Simulation summary

CsRbNaAlH6 (space group F-43m), under biaxial strain of -1% in the (001) plane by HLE16 → computed band gap 3.48 eV
C18H11IN2O (space group P-1) by r2SCAN+rVV10 → computed band gap 2.16 eV
ordered In0.75Al0.25P0.5As0.5 (space group R3m) by LDA → computed band gap 0.29 eV
anatase TiO2 (space group I41/amd) by GW (G0W0 from r2SCAN) → computed band gap 3.73 eV; vs experiment: band gap 3.2 eV (anatase, bulk)
Cs2KZrOBr5 (space group I4mm) by r2SCAN+rVV10 → computed band gap 3.20 eV
Na2In3GaBr6 (space group C2/m) by HSE06 → computed band gap 2.13 eV
MnAlSi (space group I4mm) by r²SCAN → computed band gap 0.87 eV
Sc2Al2C3 (space group R-3m) by r2SCANh → computed band gap 0.66 eV
LiAcBe2H8 (space group P-3) by HSE06 → computed band gap 4.75 eV
ordered MoTe0.5Se1.5 (space group Pm) by r2SCAN+rVV10 → computed band gap 0.00 eV; vs experiment: MoTe0.5Se1.5 (alloy, P63/mmc): optical gap 1.42 eV (1 layer, photoluminescence peak)
Sr2TiNbO6 (space group I4/m), uniaxially strained by +1% along [110] by HSEsol → computed band gap 0.00 eV
ordered CdSe0.5Te0.5 (space group P4/mmm) by vdW-DF2 → computed band gap 0.00 eV